DFT results

According to PBEsol+DMFT, the Rh-Ni compound Rh₄Ni₃ (Cm, No. 8) has a γ_el of 50.799 mJ/(mol K²).
According to r2SCAN meta-GGA, Pd₁₄PtSe (palladium platinum selenide) (Amm2, No. 38) has an E_hull of 78 meV/atom, an E_coh of 4.08 eV atom⁻¹, an electronic DOS g(E_F) of 1.32 per eV per atom, an unrenormalized Sommerfeld coefficient γ_0 of 49.8 mJ/(mol K²), a crystal density of 12.05 g/cm³ and a ΔH_f (incl. SOC) of 0.015 eV atom⁻¹.
According to r2SCAN meta-GGA, Sc₄Ti₂Si₃N₃ (C2/c, No. 15) has an E_hull of 132 meV/atom, an E_coh of 5.86 eV atom⁻¹, an electronic DOS g(E_F) of 0.31 per eV per atom, an unrenormalized Sommerfeld coefficient γ_0 of 8.6 mJ/(mol K²) and a crystal density of 3.94 g/cm³.
At the r2SCAN meta-GGA level, MgNi₃B (magnesium nickel boride) (Pm3̄m, No. 221) shows an E_hull of 74 meV/atom, an E_coh of 4.60 eV atom⁻¹, an electronic DOS g(E_F) of 0.63 per eV per atom, an unrenormalized Sommerfeld coefficient γ_0 of 7.45 mJ/(mol K²) and a crystal density of 6.26 g/cm³.
At the r2SCAN, quasi-harmonic to first order, at constant pressure, with the electrons' part, if any level, the Mn-Ni-Al compound MnNiAl₂ (P4/mmm, No. 123) shows a r2SCAN-calculated heat capacity Cp at 300 K of 91.6 J/(mol K).
Measurements on WTe2 (Pmn21) find a standard entropy of 132.7 J/(mol K) (298.15 K, adiabatic calorimetry). According to r2SCAN+rVV10, WTe2 (R3m) has a S_vib at 50 K of 14.4 J/(mol K), a S_vib at 100 K of 41.4 J/(mol K), a S_vib at 200 K of 83.7 J/(mol K), a S_vib at 298 K of 111.3 J/(mol K), a S_vib at 600 K of 162.3 J/(mol K) and a S_vib at 1000 K of 200.4 J/(mol K).
According to r2SCAN meta-GGA, the Mg-Zr-Zn compound MgZr₅Zn₃ (P6₃/mcm, No. 193) has an E_hull of 25 meV/atom, an E_coh of 4.04 eV atom⁻¹, an electronic DOS g(E_F) of 0.44 per eV per atom, an unrenormalized Sommerfeld coefficient γ_0 of 9.27 mJ/(mol K²) and a crystal density of 6.32 g/cm³.
According to PBEsol+DMFT, ordered Ta₀.₅Nb₀.₅S₂ (C2/m, No. 12) has a γ_el of 5.535 mJ/(mol K²).
According to r2SCAN meta-GGA, SrAl₂C₂ (strontium aluminum carbide) (P3̄m1, No. 164) has a S_vib at 50 K of 4.0 J/(mol K), a S_vib at 100 K of 17.5 J/(mol K), a S_vib at 200 K of 52.5 J/(mol K), a S_vib at 298 K of 85.0 J/(mol K), a S_vib at 600 K of 159.0 J/(mol K) and a S_vib at 1000 K of 219.5 J/(mol K).
According to r2SCAN+rVV10, BaSrAuAs (F-43m) has a Cv (T = 50 K) of 62.4 J/(mol K), a Cv (T = 100 K) of 87.2 J/(mol K), a Cv (T = 200 K) of 96.4 J/(mol K), a Cv (T = 298 K) of 98.0 J/(mol K), a Cv (T = 600 K) of 99.2 J/(mol K) and a Cv (T = 1000 K) of 99.6 J/(mol K).
According to r2SCAN meta-GGA, the Sc-Ni-Sn compound Sc₂Ni₂Sn (P4/mbm, No. 127) has a S_vib at 50 K of 15.0 J/(mol K), a S_vib at 100 K of 56.5 J/(mol K), a S_vib at 200 K of 125.5 J/(mol K), a S_vib at 298 K of 171.5 J/(mol K), a S_vib at 600 K of 256.0 J/(mol K) and a S_vib at 1000 K of 319.5 J/(mol K).
According to r2SCAN meta-GGA, Ge₃C (Imm2, No. 44) has a mean linear expansion coefficient α at 300 K of 5.121 ×10⁻⁶ K⁻¹, a Grüneisen coefficient at a temperature of 300 K of 0.803, a constant-pressure heat capacity (Cp) at 300 K of 82.60 J/(mol K) and a S at 298.15 K of 95.00 J/(mol K).